When orthorhombic HfAl$_{3}$ScY$_{2}$CaO$_{12}$ (Ibca, #73) is calculated with PBEsol ΔSCF, scaled to measurement, the estimated position of the lowest-energy 4f–5d absorption of trivalent cerium is 2.91 eV. When triclinic Al$_{3}$BaLiN$_{4}$ (P$\bar{1}$, #2) is calculated with PBEsol ΔSCF, scaled to measurement, the estimated position of the lowest-energy 4f–5d absorption of trivalent cerium is 2.46 eV.